DFT results

Task: estimate the hybrid DFT (HSE06) result for neutral Te_Sb (site 4 of 4) in ordered Sb2Se0.5Te2.5 (space group Imm2) (30-atom cell, from the pure elements) (remark: doubtful: it includes the strain energy of another functional's geometry).
Answer: ΔEf -0.68 eV

Q: What does DFT (r2SCAN) give for ZrCo7 (space group P-6m2) (on the lattice of TiCo7)?
A: The elastic stiffness constant C13 is 172.6 GPa, the elastic stiffness constant C33 is 346.7 GPa, the elastic stiffness constant C44 is 67.52 GPa, the maximum spin magnetic moment on a single atom is 1.873 Bohr magnetons, the ν_VRH is 0.449 and the longitudinal sound speed in the polycrystalline material is 5.438 km/s.

Task: estimate the r2SCAN shifted to the HSE06 gap + spin-orbit coupling result for Bi3TiTaO9 (space group P21).
Answer: n(0) 2.37, ε∞ 5.61, 589 nm refractive index 2.45, Δn (long-wavelength limit) 0.056, birefringence Δn at 589 nm 0.065 and V-number 22

Task: estimate the DFT (r2SCAN) result for TaNb2Au (space group Cmmm).
Answer: elastic shear modulus 58 GPa and E 158 GPa

Q: What does DFT (r2SCAN) give for CaLaNi4Si2 (space group P-6m2)?
A: The elastic shear modulus is 42.6 GPa, the E is 112 GPa, the Poisson's ratio (μ) is 0.31, the density ρ is 5.71 g/cm3, the bulk modulus of elasticity is 95.1 GPa and the elastic anisotropy (universal index) is 1.9.

Task: estimate the r2SCAN+rVV10 result for La3InTe2 (space group Immm).
Answer: number of electrons in occupied 5p states per In atom 2.2, In 5p-band center vs. EF (occupied states) -0.81 eV, number of electrons in occupied 5s states per Te atom 1.6, Te 5s-band center vs. EF (occupied states) -11.87 eV, number of electrons in occupied 5p states per Te atom 4.4 and Te 5p-band center vs. EF (occupied states) -3.60 eV

Task: estimate the r2SCAN+rVV10 result for CaGdHg2 (space group Fm-3m).
Answer: V/N 25.6 Å³/atom

Q: What does DFT (r2SCAN) give for Ti5Si3 on a Si(110) substrate, with Li segregation?
A: The areal energy density of the interface is 0.64 J/m^2.

Q: What does hybrid DFT (HSE06) give for W_Si in glassy Si33.33O66.67 (remark: this method missed its lab check; a learned potential made the glass; HSE06 spreads holes too much in silica; often inside a band)?
A: The site-to-site standard deviation of the vertical transition level (0 → -1) relative to the valence band maximum is 0.32 eV.

Q: What does DFT (r2SCAN) give for NiAgZn4 (space group C2/m)?
A: The number of electrons in occupied 3d states per Ni atom is 9.1, the Ni 3d-band center vs. EF (occupied states) is -1.71 eV, the number of electrons in occupied 4d states per Ag atom is 9.9, the Ag 4d-band center vs. EF (occupied states) is -5.58 eV, the number of electrons in occupied 3d states per Zn atom is 10 and the Zn 3d-band center vs. EF (occupied states) is -7.78 eV.

Q: What does DFT (r2SCAN) give for Hf2TiAl (space group P4/mmm)?
A: The V/N is 19.0 Å³/atom.

Task: estimate the DFT (r2SCAN) result for Na2Sc2ZrS6 (space group C2/m).
Answer: formation energy per atom -1.96 eV/atom

Experiment gives Al2Se3 (Cc) a volume of 24.63 Å³/atom (diffraction).
Task: estimate the r2SCAN+rVV10 result for Al2Se3 (space group Cc).
Answer: V/N 24.8 Å³/atom

Task: estimate the r2SCAN+U result for K2Fe(SO4)2·2H2O (space group P-1).
Answer: closest H–O contact distance 0.97 Å, closest S–O contact distance 1.47 Å, closest Fe–O contact distance 2.10 Å and closest K–O contact distance 2.75 Å

Q: What does HSE06 + spin-orbit coupling give for the junction between In0.3125Ga0.6875As and In0.25Al0.75As0.5625P0.4375, (001) orientation, at the in-plane lattice constant of In0.25Al0.75As?
A: The band offset CBM(In0.25Al0.75As0.5625P0.4375) − CBM(In0.3125Ga0.6875As) is 0.529 eV, the band offset VBM(In0.3125Ga0.6875As) − VBM(In0.25Al0.75As0.5625P0.4375) is 0.532 eV, the theoretical Eg(In0.3125Ga0.6875As) is 0.801 eV and the theoretical Eg(In0.25Al0.75As0.5625P0.4375) is 1.86 eV.

Q: What does r2SCAN+rVV10 give for Cs2RbBr3 (space group P-3m1)?
A: The Vzz(Cs) is -1.61 ×10²¹ V/m², the (Vxx − Vyy)/Vzz at the Cs site is 0.00, the Cs quadrupolar coupling magnitude is 0.134 MHz, the highest ν_NQR(Cs) is 0.029 MHz, the Vzz(Rb) is 1.22 ×10²¹ V/m² and the (Vxx − Vyy)/Vzz at the Rb site is 0.00.

Task: estimate the r2SCAN+rVV10 result for Ga7Se10 (space group R32).
Answer: closest Ga–Se contact distance 2.34 Å and shortest Ga–Ga distance 2.45 Å

Task: estimate the r2SCAN+rVV10 with HSE06 band edges result for F_Se in MoSeS (space group P-3m1) (in the growth that favours it most).
Answer: defect formation energy at the valence band maximum (q = +1) 0.89 eV, defect formation energy at the valence band maximum (q = 0) 1.29 eV and defect formation energy at the valence band maximum (q = -1) 2.49 eV

Q: What does GAM give for CsZnBr3 (space group C2/m) (remark: doubtful)?
A: The directionally averaged hole effective mass (harmonic mean) is 1.627 m0.

Q: What does DFT (r2SCAN) give for Pd3Zn (space group Pm-3m)?
A: The Pd 4d PDOS at EF (states/eV/Pd atom) is 1.11 and the Zn 3d PDOS at EF (states/eV/Zn atom) is 0.015.

Q: What does r2SCAN+rVV10 give for RaTeSe2 (space group Pm)?
A: The Vzz(Ra) is -4.27 ×10²¹ V/m², the (Vxx − Vyy)/Vzz at the Ra site is 0.15, the Vzz(Te) is -82.2 ×10²¹ V/m² and the (Vxx − Vyy)/Vzz at the Te site is 0.00.

Task: estimate the r2SCAN+rVV10 result for CaY2Se4 (space group P2/m).
Answer: band gap pressure coefficient -55.1 meV/GPa, theoretical band gap volume deformation potential 2.54 eV, theoretical direct-gap volume deformation potential aV 2.54 eV and bulk modulus of elasticity 46.1 GPa

Q: What does DFT (r2SCAN) give for MgRh on an AlGaN2(000-1) substrate?
A: The areal energy density of the interface is 1.90 J/m^2.

Task: estimate the r2SCAN+rVV10 with HSE06 band edges result for the ZrSiS/monolayer GaS junction (remark: this method failed a lab check: a barrier's change between two contacts, against spectra).
Answer: φBn 1.264 eV and φBp 2.01 eV